Q: What does r2SCAN+U give for Fe2TiO4 [C2/c] (remark: without LO-TO splitting)?
A: The highest phonon wavenumber at q = 0 (without LO–TO splitting) is 673 1/cm.
When Fe2TiO4 (alloy, Fd-3m) is measured, the highest zone-centre phonon is 679 cm⁻¹ (Raman).

Q: What does PET-OMAD-S+D3(BJ) (machine-learned potential) give for monoclinic In4SeS3 [Cm]?
A: The lowest zone-center optical phonon frequency (negative if imaginary) is 42.08 1/cm.

Q: What does r2SCAN+rVV10 give for TlMo3Se3 [P63/m]?
A: The average QTAIM atomic volume of Tl is 28.5 Å3, the average QTAIM atomic volume of Mo is 14.4 Å3 and the average QTAIM atomic volume of Se is 28.3 Å3.

Q: What does r2SCAN+rVV10 give for monoclinic C12H6Br4O4S [C2/c]?
A: The energy above the ground-state hull is 265 meV per atom, the crystal binding energy relative to isolated atoms is 4.90 eV per atom and the ρ is 2.57 g/cm^3.

Q: What does HSE06 hybrid DFT give for trigonal Bi4As2S3 [P-3m1]?
A: The calculated bandgap is 0.91 eV.

Q: What does r2SCAN meta-GGA give for orthorhombic Zn5Ag [Amm2]?
A: The V_zz(Ag) is 1.68 ×10²¹ V/m² and the η of the EFG at Ag is 0.98.

Task: estimate the HSE06 hybrid DFT result for Fr4KF5 [I4/m].
Answer: calculated minimum direct band gap 6.48 eV, calculated band gap including spin-orbit coupling 6.16 eV and calculated minimum direct band gap with spin-orbit coupling 6.25 eV

Task: estimate the r2SCAN meta-GGA result for monoclinic NiCuSe3 [C2/m].
Answer: Cu 3d partial density of states at the Fermi level per eV per Cu atom 0.26, Ni 3d partial density of states at the Fermi level per eV per Ni atom 0.23 and Se 4p partial density of states at the Fermi level per eV per Se atom 0.38

Q: What does r2SCAN meta-GGA give for tetragonal C4H6AgN3 [I-42d]?
A: The Kurtz–Perry effective second-harmonic generation coefficient d_KP is 0.40 pm/V, the maximum second-order NLO coefficient d for co-polarized fundamental and SH waves is 0.54 pm/V and the Miller's ratio is 0.046 pm/V.

Q: What does r2SCAN meta-GGA give for orthorhombic Ni3Sc2Si2 [Pbam]?
A: The 400–700 nm absorption cross section per volume of a sphere in water in the small-particle limit is 14 μm²/μm³ and the 700–1350 nm absorption cross section per volume of a sphere in water in the small-particle limit is 3.7 μm²/μm³.

Q: What does r2SCAN with HSE06 band edges give for the H_i defect in monoclinic Sr2TiO9P2 [Cc] (in the growth limit that most favours this defect) (remark: further charges may be stable)?
A: The formation energy E_f of the defect with charge +1 for a Fermi level at the top of the valence band is -2.76 eV and the formation energy E_f of the defect with charge 0 for a Fermi level at the top of the valence band is 0.68 eV.

Q: What does r2SCAN+rVV10 give for amorphous 70TeO2-19WO3-7Na2O-4Nb2O5 (mol%) (remark: a learned potential made the glass)?
A: The κ_min (Cahill-Pohl, 300 K) is 0.60 W/mK, the high-temperature k_min from the Cahill model is 0.63 W/mK, the longitudinal acoustic (LA) sound velocity v_LA is 3.27 km/s and the transverse sound velocity v_t is 1.84 km/s.

Task: estimate the r2SCAN+rVV10 result for monoclinic Ga2Te2S [Cc].
Answer: calculated bandgap 1.31 eV

Q: What does r2SCAN+rVV10 give for amorphous As19Te8S73 (remark: a learned potential made the glass; this method failed its lab check; its conductivities tend to be low)?
A: The Allen-Feldman thermal conductivity at 100 K is 0.138 W/mK, the Allen-Feldman thermal conductivity at 150 K is 0.148 W/mK, the Allen-Feldman thermal conductivity at 200 K is 0.153 W/mK, the Allen-Feldman thermal conductivity at 250 K is 0.156 W/mK, the Allen-Feldman thermal conductivity at 400 K is 0.159 W/mK and the Allen-Feldman thermal conductivity at 500 K is 0.160 W/mK.

Q: What does PET-OMat-S (machine-learned potential) give for hexagonal GaNbHfC [P-6m2]?
A: The C44 is 114.4 GPa, the Poisson's ratio (Voigt–Reuss–Hill average) is 0.229, the longitudinal sound velocity v_l (polycrystalline) is 5.507 km/s, the aggregate shear-wave velocity V_S is 3.264 km/s and the Debye temperature from elastic constants is 431.5 K.

Task: estimate the SevenNet-l3i5 (machine-learned potential) result for cubic AgCs2PBr6 [Fm-3m].
Answer: volume per atom 33.0 A^3/atom